| compound | space group | theory | r2SCAN gap with the coupling [eV] | experiment |
|---|---|---|---|---|
| Tl₂Sr(TeO₃)₂ | No. 12 | r2SCAN with spin–orbit coupling | 1.83 | - |
| SrGeV₂O₈ | No. 147 | r2SCAN with spin–orbit coupling | 3.62 | - |
| Ba₂GaSbO | No. 11 | r2SCAN with spin–orbit coupling | 0.36 | - |
| K2Sn2Se5 | C2/c | r2SCAN with spin–orbit coupling | 1.29 | - |
| Ba₃Al₂P₄ | No. 15 | r2SCAN with spin–orbit coupling | 1.42 | - |
| Al₂Ge₂O₇ | No. 12 | r2SCAN with spin–orbit coupling | 4.58 | - |
| C₁₂H₁₈AgN₅O₃S | No. 31 | r2SCAN with spin–orbit coupling | 3.71 | - |
| CuCl | Pa-3 | r2SCAN with spin–orbit coupling | 0.79 | CuCl (F-43m): band gap = 3.3 eV (approximate) |
| Cs2AcBiS4 | P2/m | r2SCAN with spin–orbit coupling | 1.73 | - |
| AgC₅O₃NH₄S | No. 5 | r2SCAN with spin–orbit coupling | 2.50 | - |
| LaMoO₄Cl (lanthanum chloromolybdate) | No. 12 | r2SCAN with spin–orbit coupling | 3.29 | - |
| Fr₂AsBr₅ | No. 107 | r2SCAN with spin–orbit coupling | 2.78 | - |
| TaSbO₄ | No. 52 | r2SCAN with spin–orbit coupling | 3.35 | TaSbO4 (Pna21): band gap = 3.7 eV (powder, diffuse reflectance) |
| CsF₃ (cesium trifluoride) | No. 166 | r2SCAN with spin–orbit coupling | 2.76 | - |
| TiMnCoGe | No. 216 | r2SCAN with spin–orbit coupling | 0.33 | - |
| C6H5FN2O4 | Pc | r2SCAN with spin–orbit coupling | 3.71 | - |
| CuMgScTe₃ | No. 11 | r2SCAN with spin–orbit coupling | 0.42 | - |
| Sr₂TiO₃F₂ | No. 129 | r2SCAN with spin–orbit coupling | 2.72 | band gap = 3.36 eV (powder, 295 K, diffuse reflectance) |
| Cd₃BeS₄ | No. 215 | r2SCAN with spin–orbit coupling | 2.17 | - |
| KClF₆ | No. 148 | r2SCAN with spin–orbit coupling | 3.56 | - |
| RbK₂LaF₆ | No. 146 | r2SCAN with spin–orbit coupling | 6.80 | - |
| RhSiTe | No. 14 | r2SCAN with spin–orbit coupling | 0.64 | - |